Within r²SCAN+rVV10, orthorhombic NbCsB₂O₆ in Pmn2₁, #31 is found to have a static dielectric constant of 9.8.
tetragonal ZnMgO₂ in P4/mmm, #123 was studied in GGA-PBEsol, where its static dielectric constant equals 16.1.
Within GGA-PBE, cubic Li₄Ag₃InS₄ in P4̄3m, #215 (remark: doubtful) is found to have a static dielectric constant of 21.3.
rhombohedral BiH₃F₆ in R3, #146 was studied in HSE, where its static dielectric constant equals 5.5.
monoclinic Ta₃Rb₄SbO₁₂ in C2, #5 was studied in r²SCAN, where its static dielectric constant equals 12.4.
tetragonal PtBa₄S₃ in P4/mmm, #123 was studied in r²SCAN, where its static dielectric constant equals 14.9.
Within GGA-PBEsol, cubic MoZnBa₂O₆ in Fm3̄m, #225 is found to have a static dielectric constant of 36.7.
trigonal Al₂LuYO₆ in P3̄m1, #164 was studied in GGA-PBEsol, where its static dielectric constant equals 15.7.
monoclinic TaO₄Cl in P2₁, #4 was studied in r²SCAN+rVV10, where its static dielectric constant equals 28.0.
rhombohedral CaCN₂ in R3̄m, #166 ((0001) in-plane biaxial strain of +1%) was studied in GGA-PBEsol, where its static dielectric constant equals 8.2.
Within GGA-PBE, trigonal ZnBeSeTe in P3m1, #156 ((0001) in-plane biaxial strain of -1.5%) is found to have a static dielectric constant of 9.3.
Within GGA-PBEsol, Sr2CaF6 in Immm (+3.6% biaxial strain in the (001) plane) is found to have a static dielectric constant of 9.8.
Within r²SCAN+rVV10, rhombohedral ScNaS₂ in R3̄m, #166 is found to have a static dielectric constant of 13.8.
hexagonal RaLiF₃ in P6₃/mmc, #194 was studied in r²SCAN, where its static dielectric constant equals 12.9.
orthorhombic Mg₃PAs in Pmm2, #25 (+3% equibiaxial strain in (010), other strain components zero) was studied in GGA-PBEsol (remark: doubtful), where its static dielectric constant equals 14.9.
As measured, GaS (P63/mmc) has a static permittivity of 8.63 (average over crystal directions). Within r²SCAN, beta-GaS in P63/mmc is found to have a static dielectric constant of 7.7.
corundum-type In₂O₃ (shear strain of +4.5% between the [11̄00] and [0001] directions) was studied in r²SCAN+D3(BJ), where its static dielectric constant equals 12.0.
NaBaCoH6 in P63mc was studied in r²SCAN, where its static dielectric constant equals 10.5.
Within GGA-PBEsol, rhombohedral Ga₂InScO₆ in R3, #146 is found to have a static dielectric constant of 16.2.
Within r²SCAN+rVV10, monoclinic Pb₃C₂O₆F₂ in C2, #5 is found to have a static dielectric constant of 24.8.
Experiment gives KSCN (Pbcm) a static permittivity of 7.9 (298 K, at 2 MHz). KSCN in Ima2 was studied in r²SCAN, where its static dielectric constant equals 6.9.
In experiments on Hf0.5Zr0.5O2 (alloy), the static permittivity is 61 (10 nm film, 1 kHz, zero bias, oxygen-deficient (0.1 s ozone dose), mixed orthorhombic/tetragonal, small-signal capacitance). Within r²SCAN, ZrHfO₄ in P4̄m2, #115 is found to have a static dielectric constant of 76.3.
Within r²SCAN, cubic PtCs₂Cl₆ in Fm3̄m, #225 is found to have a static dielectric constant of 5.0.
Experiment gives CaF2 (Fm-3m) a static permittivity of 6.8 (at 100 kHz). CaF2 in Fm-3m was studied in GGA-PBE, where its static dielectric constant equals 8.6.
Within r²SCAN, rhombohedral HfBaF₆ in R3̄, #148 is found to have a static dielectric constant of 11.4.
Within r²SCAN, CaAs2O6 in P-31m is found to have a static dielectric constant of 9.7.
orthorhombic BrF₃ in P2₁2₁2₁, #19 was studied in r²SCAN+rVV10, where its static dielectric constant equals 10.2.
Within r²SCAN+D4, tetragonal BiYO₂Cl₂ in P4/nmm, #129 is found to have a static dielectric constant of 36.3.
Within GGA-PBEsol, MgZnSn2O6 in R3 (at 8 GPa) is found to have a static dielectric constant of 11.3.
Within GGA-PBEsol, tetragonal AlAsO₄ in I4̄, #82 (-1% uniaxial strain parallel to [001]) is found to have a static dielectric constant of 4.3.
Within GGA-PBEsol, defect chalcopyrite Al₂HgSe₄ in I4̄, #82 (+3% equibiaxial strain in (110), other strain components zero) (remark: doubtful) is found to have a static dielectric constant of 11.9.
Experiment gives AlF3 (R-3c) a static permittivity of 6. α-AlF3 in R-3c was studied in GGA-PBE, where its static dielectric constant equals 5.0.